Calculated properties

CaMg$_2$Bi$_2$ in P$\bar{3}$m1, neutral Bi self-interstitial ($\mathrm{Bi_{i}}$), 30-atom supercell by DFT-PBEsol (remark: doubtful) → net spin moment of the cell 0.266 μB, largest spin moment on one atom 0.029 μB
Na3LiTe2 in Pn-3m by DFT-PBEsol → volume 30 Å³ per atom
Heusler Pd$_2$MnSn by DFT-PBE → largest atomic moment 3.96 μB, magnetisation 0.74 T, size of the spin polarisation at Fermi level 13 %, lead of parallel spins over the best other order 30 meV per magnetic atom [expt.: ordered moment = 4.23 μB (for Mn, magnetic and neutron diffraction study), saturation moment per atom = 1.06 μB (L21, spontaneous magnetisation at 4.2 or 5 K)]
Heusler Cu$_2$ZrAl by DFT-PBE → volume 15 Å³ per atom
LiGa in Fd$\bar{3}$m by PW91 (remark: doubtful) → density of states within about 0.2 eV of the Fermi level 0.144 states/eV per atom
ScInTe$_3$ in Fddd by DFT-r2SCAN → density 5.57 g/cm³, energy above competing phases 84 meV/atom, cohesive energy 3.51 eV/atom
MgZnSSe in Pmm2 by DFT-PBE → mean electron effective mass 0.18 electron masses
CaMnO$_3$ (calcium manganite) in R$\bar{3}$c by DFT-r2SCAN → density 4.63 g/cm³, cohesive energy 5.38 eV/atom
BaCoRuSb2 in I-4m2 by DFT-PBEsol → resistivity at 300 K 50 μΩ cm
CdNi$_3$O$_4$ in Pm$\bar{3}$n by DFT-HSE06 → theoretical least direct gap 1.79 eV
wurtzite ZnS in P63mc, -2% uniaxial strain along [0001] by DFT-PBEsol → mean electron effective mass 0.18 electron masses [expt.: unstrained ZnS (P63mc): electron mass = 0.28 m_e (experimental value quoted from Madelung's 1992 compilation)]
TlLuTe$_2$ in R$\bar{3}$m by r2SCAN, of the electrons alone, at long wavelengths → birefringence 0.121, refractive index 3.008
hexagonal zinc telluride in P6$_3$mc, at 3 gigapascals by DFT-PBEsol → lowest optical phonon at the zone centre (negative if imaginary) 32.71 cm⁻¹, mean lattice thermal conductivity at 300 K 15.82 W/(m K), lattice thermal conductivity across the c axis at 300 K 15.56 W/(m K), mean lattice thermal conductivity at 300 K with a single isotope of each element 16.59 W/(m K) [expt.: ZnTe (F-43m) at ambient pressure: thermal conductivity = 18 W/(m K) (300 K), thermal conductivity = 0.18 W/(cm K), or 18 W/(m K) (300 K, lattice part)]
TaW$_2$Nb in Pmmm, cell parameters taken from TaW$_2$Mo by DFT-PBEsol (remark: without LO-TO splitting) → highest zone-center phonon frequency 268 cm⁻¹
CuMgS4 in P21/c by DFT-r2SCAN → formation energy -0.6 eV per atom
KCdSb in P4/nmm by DFT-PBE → density 4.58 g/cm³, energy above competing phases -101 meV/atom, cohesive energy 1.85 eV/atom, states at Fermi level 0.10 per eV per atom
YPt$_2$In$_7$ in I4/mmm by DFT-r2SCAN → net magnetic moment 0.0 μB per atom
MnVO$_3$-I by r2SCAN+U → magnetisation 0.00 T, lead of parallel spins over the best other order -9 meV per magnetic atom
YPd6In in P4/mmm by DFT-PBE → volume 17 Å³ per atom
Zn$_2$Si$_2$As$_3$P in Fmm2 by r2SCAN+D4 → net magnetic moment 0.0 μB per atom
Gd$_2$MgSn$_2$ in P4/mbm by DFT-r2SCAN → density 7.08 g/cm³, energy above competing phases 6 meV/atom, cohesive energy 3.96 eV/atom, states at Fermi level 0.29 per eV per atom
ZrVSi$_2$ in P4/mmm by DFT-PBEsol → lowest optical phonon at the zone centre (negative if imaginary) 99.82 cm⁻¹
YPdAu4 in R3m by DFT-r2SCAN → formation energy -0.6 eV per atom
ScAlN$_2$ in C2/m, (010)-plane biaxial strain: -0.8% by DFT-PBEsol → static dielectric constant 37
LiGaH$_4$ (lithium gallium hydride) in Cc by DFT-HSE06 → theoretical least direct gap 6.86 eV
2H-LiNbSe$_2$ in P6$_3$/mmc by optB86b-vdW → formation energy -1.1 eV per atom
Zr$_2$TiS$_4$ in C2/m by DFT-PBEsol → formation energy -1.6 eV per atom
InGa$_3$Se$_4$ in P3m1 by revTPSS → mean electron effective mass 0.10 electron masses
EuSnF7 in P21 by DFT-r2SCAN → density 4.79 g/cm³, energy above competing phases -57 meV/atom, cohesive energy 4.58 eV/atom
CoNiSnSb in P3m1 by DFT-r2SCAN → resistivity at 300 K 9 μΩ cm
(NH$_4$)$_3$Si$_4$H$_8$Cl$_3$ in P2 by DFT-r2SCAN → volume 12 Å³ per atom
α-Ti in P63/mmc, at 6 GPa by DFT-PBEsol → resistivity times mean free path, ρλ (in the basal plane) 12.09 10⁻¹⁶ Ω m², resistivity times mean free path, ρλ (along c) 9.308 10⁻¹⁶ Ω m²